When YPS (Pnma) is calculated with DFT-r2SCAN, the volume per atom is 19.7 Å³ per atom.
When a configurationally random alloy of Cu₂ZnSiSe₃.₅₈₃S₀.₄₁₇ (Pmn2₁) is calculated with DFT-r2SCAN, the volume per atom is 20.8 Å³ per atom.
When Cs₂MnAsO₇C (P2₁/m) is calculated with r2SCAN+U, the volume per atom is 19.1 Å³ per atom.
When Pt₃Te₄Se₂ (R3) is calculated with rVV10, the volume per atom is 24.9 Å³ per atom.
When HgAg₂GeTe₃S (Cm) is calculated with r2SCAN+rVV10, the volume per atom is 29.0 Å³ per atom.
When IrLa₄O₇ (C2/m) (at 8 gigapascals) is calculated with vdW-DF-cx, the volume per atom is 14.4 Å³ per atom.
When chalcopyrite SnBeP₂ is calculated with r2SCAN+rVV10, the volume per atom is 19.7 Å³ per atom.
When HgCdOTe (P4̄) (under biaxial strain of +1.5% in the (001) plane) is calculated with DFT-r2SCAN, the volume per atom is 24.7 Å³ per atom.
We ran DFT-PBEsol on Cu3Ni3C2 (R-3) (2 + 2 superlattice) and found that its volume per atom is 10.1 Å³ per atom.
We ran DFT-r2SCAN on Au₃Ag₄ (Immm) and found that its volume per atom is 17.4 Å³ per atom.
We ran DFT-r2SCAN on Ni₃MgAs₂ (C2/m) and found that its volume per atom is 13.7 Å³ per atom.
When InCoBa₂O₅ (P2₁) is calculated with r2SCAN+U, the volume per atom is 15.8 Å³ per atom.
When GeSiB₅ (C2/m) is calculated with r2SCAN+rVV10, the volume per atom is 10.7 Å³ per atom.
When AuMnSc₂C (P4/mmm) is calculated with DFT-r2SCAN (remark: not the ground state), the volume per atom is 16.1 Å³ per atom.
We ran r2SCAN+D3(BJ)-ATM on CuCs₅O₂Te (P4/mmm) (at 1 gigapascals) and found that its volume per atom is 35.6 Å³ per atom.
When C₁₈H₁₁F (P2₁) is calculated with r2SCAN+rVV10, the volume per atom is 10.1 Å³ per atom.
When iron thiogallate (FeGa₂S₄) (P3̄m1) (ferromagnetic (101̄0) planes stacked antiferromagnetically) is calculated with r2SCAN+rVV10, the volume per atom is 19.9 Å³ per atom. Measurements on FeGa2S4 (P-3m1) find a volume of 19.91 Å³/atom (diffraction).
When Bi₂MgCa₂ (Ibam) is calculated with r2SCAN+rVV10, the volume per atom is 31.8 Å³ per atom.
We ran r2SCAN+rVV10 on ZnNb₂C (P6₃/mmc) (under biaxial strain of +2% in the (101̄0) plane) and found that its volume per atom is 14.8 Å³ per atom.
We ran r2SCAN+rVV10 on ZrPu₃Tl₄S₈ (R3̄m) and found that its volume per atom is 25.9 Å³ per atom.
When Zn₁₀Ag₂Sr (Fmmm) is calculated with DFT-r2SCAN, the volume per atom is 16.8 Å³ per atom.
We ran PET-OMAD-S (machine-learned potential) on Cd₆YLa (P4/mmm) (superlattice, 1/1 stacking) and found that its volume per atom is 23.3 Å³ per atom.
When NiTa₂Ge (P2₁/m) is calculated with DFT-r2SCAN, the volume per atom is 15.3 Å³ per atom.
We ran DFT-r2SCAN on HgPd₂Pt₂ (Immm) and found that its volume per atom is 16.0 Å³ per atom.
When AlPt₆V (P4/mmm) is calculated with DFT-r2SCAN, the volume per atom is 14.7 Å³ per atom.
We ran r2SCAN+U on angelellite (Fe₄O₁₁As₂) and found that its volume per atom is 11.2 Å³ per atom. As measured, it has a volume of 11.08 Å³/atom (diffraction).
We ran MACE-MPA-0 (machine-learned potential) on LaBaN (P4/nmm) (remark: doubtful: it relaxed to a cell whose proportions differ from the given one's by over 8%) and found that its volume per atom is 34.6 Å³ per atom.
When CoSF (P3m1) is calculated with r2SCAN+rVV10, the volume per atom is 13.5 Å³ per atom.
When RbPBr₆ (C2/m) (under biaxial strain of +1.5% in the (001) plane) is calculated with MS1, the volume per atom is 37.9 Å³ per atom.
When PaCu₂K₂Se₄ (C2/m) is calculated with r2SCAN+rVV10, the volume per atom is 24.8 Å³ per atom.
When Ga₄Mn₂Sc (I4/mmm) is calculated with r2SCAN+rVV10, the volume per atom is 15.3 Å³ per atom.
When SrTi3O7 (P21/m) (+1% uniaxial strain along [100]) is calculated with MACE-MPA-0 (machine-learned potential), the volume per atom is 12.7 Å³ per atom.